| crystal | space group | theory | remark | bulk/shear modulus ratio | longitudinal acoustic velocity [km/s] | speed of sound (transverse waves) [km/s] | average acoustic velocity [km/s] | Debye temperature θD [K] | lower limit of lattice thermal conductivity [W m⁻¹ K⁻¹] | observed |
|---|---|---|---|---|---|---|---|---|---|---|
| PuB₂C | #166 | r2SCAN | metallic, and in good metals electrons carry most of the heat | 1.29 | 5.69 | 3.52 | 3.88 | 512 | 1.4 | Debye temperature 390 K (ThB2C-type rhombohedral, calorimetric, relaxation calorimetry) |
| Rh₃AuZn₄ | #47 | r2SCAN | metallic, and in good metals electrons carry most of the heat | 2.47 | 4.91 | 2.52 | 2.82 | 350 | 0.96 | - |
| BaCuF₄ | #36 | r2SCAN | - | 2.35 | 4.25 | 2.22 | 2.48 | 304 | 0.82 | - |
| Ta₅Mn₂₄ | #217 | r2SCAN | metallic, and in good metals electrons carry most of the heat | 1.12 | 4.50 | 2.87 | 3.15 | 388 | 0.97 | - |
| PdAg₂Zn₆ | #189 | r2SCAN | metallic, and in good metals electrons carry most of the heat | 7.30 | 3.77 | 1.28 | 1.46 | 176 | 0.58 | - |
| LaNi₂RuGa₄ | #166 | r2SCAN | metallic, and in good metals electrons carry most of the heat | 1.89 | 4.91 | 2.73 | 3.04 | 356 | 0.89 | - |
| Ag₂CoCr₂S₆ | #12 | r2SCAN | metallic, and in good metals electrons carry most of the heat | 3.34 | 4.40 | 2.04 | 2.29 | 254 | 0.65 | - |
| WMo₃ | #8 | r2SCAN | metallic, and in good metals electrons carry most of the heat | 2.08 | 6.11 | 3.31 | 3.69 | 439 | 1.1 | - |
| TiTaCrIr | #216 | r2SCAN | metallic, and in good metals electrons carry most of the heat | 2.25 | 5.42 | 2.86 | 3.20 | 388 | 1.0 | - |
| ScZr₂Cu₂ | #127 | r2SCAN | metallic, and in good metals electrons carry most of the heat | 3.43 | 4.90 | 2.24 | 2.53 | 284 | 0.74 | - |
| WMoSe₃S | #156 | r2SCAN+rVV10 | - | 1.41 | 3.69 | 2.23 | 2.47 | 271 | 0.62 | - |
| BaDy₂MnO₅ | #62 | r2SCAN+U | - | 2.00 | 5.37 | 2.94 | 3.27 | 403 | 1.1 | - |
| ZrPtGa | #189 | r2SCAN | metallic, and in good metals electrons carry most of the heat | 2.22 | 4.93 | 2.62 | 2.92 | 335 | 0.84 | - |
| Y₃Al₄Sn₂ | #189 | r2SCAN | metallic, and in good metals electrons carry most of the heat | 1.76 | 5.10 | 2.90 | 3.23 | 340 | 0.76 | - |
| Y2RhGeSi | C2/m | r2SCAN | metallic, and in good metals electrons carry most of the heat | 1.55 | 5.55 | 3.27 | 3.63 | 398 | 0.91 | - |
| NiCu | Cm | r2SCAN | metallic, and in good metals electrons carry most of the heat | 2.70 | 5.50 | 2.74 | 3.07 | 412 | 1.2 | - |
| Ca3Sc2Ge3O12 | Ia-3d | r2SCAN | - | 1.85 | 7.32 | 4.10 | 4.57 | 590 | 1.6 | - |
| Y₃CuGa₃Ge₂ | #189 | r2SCAN | metallic, and in good metals electrons carry most of the heat | 1.86 | 4.75 | 2.66 | 2.96 | 327 | 0.77 | - |
| La₂IrB₁₀ | #55 | r2SCAN | metallic, and in good metals electrons carry most of the heat | 1.28 | 7.67 | 4.75 | 5.24 | 703 | 1.9 | - |
| Ba2OsH6 | Fm-3m | r2SCAN | - | 2.13 | 3.54 | 1.90 | 2.12 | 259 | 0.69 | - |
| LiMgAl₃H₁₂ | #14 | r2SCAN | - | 1.15 | 5.04 | 3.20 | 3.52 | 454 | 1.2 | - |
| LaYCu₂Ga₂ | #164 | r2SCAN | metallic, and in good metals electrons carry most of the heat | 2.10 | 4.45 | 2.40 | 2.68 | 291 | 0.68 | - |
| Y₂GeO₅ | #62 | r2SCAN | - | 1.95 | 6.99 | 3.86 | 4.30 | 544 | 1.5 | - |
| Ca2HfPt4Ge3 | P-4m2 | r2SCAN | metallic, and in good metals electrons carry most of the heat | 3.61 | 3.90 | 1.75 | 1.98 | 220 | 0.58 | - |
| Zn₂In₂O₅ | #160 | r2SCAN | - | 3.23 | 5.87 | 2.75 | 3.10 | 393 | 1.2 | - |
| Y₃Zn₂In₄ | #12 | r2SCAN | metallic, and in good metals electrons carry most of the heat | 1.44 | 4.44 | 2.66 | 2.95 | 307 | 0.66 | - |
| Ba₄As₂S | #122 | r2SCAN+rVV10 | - | 1.68 | 3.49 | 2.01 | 2.23 | 206 | 0.40 | - |
| YPt₆Al | #123 | r2SCAN | metallic, and in good metals electrons carry most of the heat | 2.91 | 4.29 | 2.08 | 2.34 | 276 | 0.74 | - |
| ZrTi2Fe9 | R-3m | r2SCAN | metallic, and in good metals electrons carry most of the heat | 1.69 | 6.26 | 3.60 | 4.00 | 500 | 1.3 | - |
| C₇H₃OClF₂ | #2 | r2SCAN+rVV10 | - | 2.20 | 3.38 | 1.80 | 2.01 | 265 | 0.76 | - |
| V₃MoGa₂C₂ | #156 | r2SCAN | metallic, and in good metals electrons carry most of the heat | 1.53 | 7.16 | 4.23 | 4.69 | 607 | 1.6 | - |
| Y₂PtAgAl₄ | #38 | r2SCAN | metallic, and in good metals electrons carry most of the heat | 1.58 | 5.39 | 3.16 | 3.50 | 390 | 0.91 | - |